Simulation summary

Calculations on cubic K$_{2}$Pb$_{2}$O$_{3}$ [I2$_{1}$3, cubic] with r2SCAN meta-GGA yield a second-order elastic constant C$_{11}$ of 43.2 GPa, a second-order elastic constant C$_{12}$ of 15.2 GPa and a second-order elastic constant C$_{44}$ of 16.2 GPa.
Calculations on monoclinic ZnNiCr$_{4}$O$_{8}$ [Cm, monoclinic] with r2SCAN+U yield a Zn 3d orbital occupancy per atom of 9.9, an occupied Zn 3d band centre relative to the VBM of -5.19 eV, a Ni 3d orbital occupancy per atom of 8.1, an occupied Ni 3d band centre relative to the VBM of -3.63 eV, a Cr 3d orbital occupancy per atom of 4.1 and an occupied Cr 3d band centre relative to the VBM of -2.23 eV.
Calculations on tetragonal yttrium molybdate (Y$_{2}$Mo$_{3}$O$_{12}$) [P$\bar{4}$2$_{1}$m, tetragonal] with r2SCAN meta-GGA yield a B$_{0}$ of 66 GPa.
Calculations on LaIrIn4Ga [P4/mmm] with r2SCAN meta-GGA yield an imaginary part of the interband dielectric function at 3 eV of 11 and an imaginary part of the interband dielectric function at 5 eV of 9.6.
With HISS, we obtain for CuIn3Sb2Te2 [P-4m2] (-3% uniaxial strain along [100], other dimensions held) a calculated bandgap of 0.90 eV.
With HSE06 hybrid DFT, we obtain for the point defect V$_{\mathrm{Rb}}$ in monoclinic Rb$_{2}$TbScTe$_{4}$ [P2/m, monoclinic] (site 1a at 0 0 0) (remark: further charges may be stable; 4f levels left out) an acceptor level (-/0) above E$_{v}$ of 0.04 eV and an acceptor level (-/0) below E$_{c}$ of 1.68 eV.
With r2SCAN meta-GGA, we obtain for tetragonal Hf$_{2}$Mn$_{2}$Ga [P4/mbm, tetragonal] an average Bader volume of Hf of 15.8 Å^3, an average Bader volume of Mn of 17.0 Å^3 and an average Bader volume of Ga of 20.3 Å^3.
With r2SCAN+rVV10, we obtain for orthorhombic ZnSb$_{2}$O$_{3}$Cl$_{2}$ [Pnma, orthorhombic] a calculated band gap of the monolayer of 3.84 eV, a calculated lowest single-layer direct bandgap of 3.87 eV and a calculated monolayer band gap with spin-orbit coupling of 3.78 eV.
Calculations on trigonal ZrSnPt$_{3}$Se$_{10}$ [P3m1, trigonal] (at 1.5 GPa) with r2SCAN+D3(BJ) (remark: without LO-TO splitting) yield a highest phonon wavenumber at q = 0 (without LO–TO splitting) of 271 1/cm.
Calculations on Au2GeSe3 [Imm2] with HSE06 hybrid DFT yield a lowest zone-center optical phonon frequency (negative if imaginary) of -37.62 1/cm.
Calculations on orthorhombic Ta$_{3}$W [Immm, orthorhombic] with r2SCAN meta-GGA yield an average on-site IFC (Ta) of 206 N/m and an average on-site IFC (W) of 236 N/m.
Calculations on tetragonal Co$_{2}$Ir$_{6}$Ga [P4$_{2}$/mnm, tetragonal] with r2SCAN meta-GGA yield a magnetic moment at the Co site of 2.00 Bohr magnetons.
Calculations on monoclinic Sr$_{2}$Pt$_{2}$Zn$_{3}$ [C2/m, monoclinic] with r2SCAN meta-GGA yield a volume-normalised absorption cross-section of a small spherical particle in water over 400–700 nm of 27 μm²/μm³ and a volume-normalised absorption cross-section of a small spherical particle in water over 700–1350 nm of 6.2 μm²/μm³.
Calculations on triclinic AgMg$_{2}$Nb$_{2}$O$_{8}$ [P$\bar{1}$, triclinic] with r2SCAN meta-GGA yield an E(VB) − E(VB−1) in the spin channel of the valence-band maximum of 0.08 eV.
Calculations on orthorhombic Ca$_{2}$Rh$_{2}$ZnAl [Ibam, orthorhombic] with r2SCAN meta-GGA yield an average Bader volume of Ca of 14.9 Å^3, an average Bader volume of Rh of 33.7 Å^3, an average Bader volume of Zn of 15.2 Å^3 and an average Bader volume of Al of 7.7 Å^3.
Calculations on MnCo2B4 [Immm] with r2SCAN meta-GGA yield an electronic density of states near the Fermi level (within about 0.2 eV) of 0.391 states/eV per atom, a spin polarization around the Fermi energy of 12.55 %, a modulus of rigidity (Hill average) of 166.1 GPa, an E$_{VRH}$ of 413.6 GPa, a max. atomic spin moment m$_{s}$ of 2.160 Bohr magnetons and a Poisson's ratio (Hill) of 0.245.
Calculations on chalcopyrite copper iron sulfide (on the r2SCAN structure) with r2SCAN0 yield a calculated bandgap of 2.62 eV. When it is measured, the band gap is 0.53 eV.
Calculations on tetragonal Sn$_{2}$SbSe [P4/mmm, tetragonal] with r2SCAN+rVV10 yield an average net Bader charge per Sn atom of 0.64 e, an average net Bader charge per Sb atom of -0.38 e and an average net Bader charge per Se atom of -0.90 e.
With r2SCAN shifted to the HSE06 gap, we obtain for trigonal Tl$_{2}$TcF$_{6}$ [P$\bar{3}$m1, trigonal] a direct optical absorption onset E$_{onset}$ at 1 μm⁻¹ of 4.35 eV, a calculated excess of the optical onset over the energy gap of 0.09 eV, a direct optical absorption onset E$_{onset}$ at 10 μm⁻¹ of 5.93 eV, an optical absorption coefficient for vertical transitions at a wavelength of 589 nm of 0.00 per μm and a η$_{max}$ of an ideal 0.5 μm thick solar cell (direct transitions only) of 0.0 %.
Calculations on Ir2NbScSb2 [#31] with r2SCAN meta-GGA yield an average Bader volume of Sc of 11.0 Å^3, an average Bader volume of Nb of 14.7 Å^3, an average Bader volume of Ir of 24.6 Å^3 and an average Bader volume of Sb of 23.6 Å^3.
Calculations on the point defect V$_{\mathrm{O}}$ in monoclinic zirconium molybdate (ZrMo$_{2}$O$_{8}$) [C2/m, monoclinic] (site 4i at 0.16 0 0.28) with r2SCAN+rVV10 with HSE06 band edges (remark: further charges may be stable) yield a double donor level (+/2+) above E$_{v}$ of 2.98 eV and a double donor level (+/2+) below E$_{c}$ of 1.31 eV.
With r2SCAN meta-GGA, we obtain for cubic Ni$_{3}$Cu [Pm$\bar{3}$m, cubic] an imaginary part of the interband dielectric function at 0.5 eV of 65, an imaginary part of the interband dielectric function at 0.75 eV of 56, an imaginary part of the interband dielectric function at 1 eV of 35, an imaginary part of the interband dielectric function at 1.25 eV of 26, an imaginary part of the interband dielectric function at 1.5 eV of 21 and an imaginary part of the interband dielectric function at 2 eV of 15.
Calculations on cubic Y$_{12}$Co$_{6}$Ga [Im$\bar{3}$, cubic] with r2SCAN meta-GGA yield an enthalpy of formation of -0.13 eV per atom.
Calculations on monoclinic CaYAgTe$_{3}$ [P2$_{1}$/m, monoclinic] with r2SCAN+rVV10 yield a pressure coefficient of the band gap dE_g/dP of -53.3 meV/GPa, a calculated volume deformation potential of the band gap a$_{V}$ of 2.17 eV, a calculated derivative of the smallest direct gap with respect to ln V of 1.73 eV and a bulk modulus (K) of 40.7 GPa.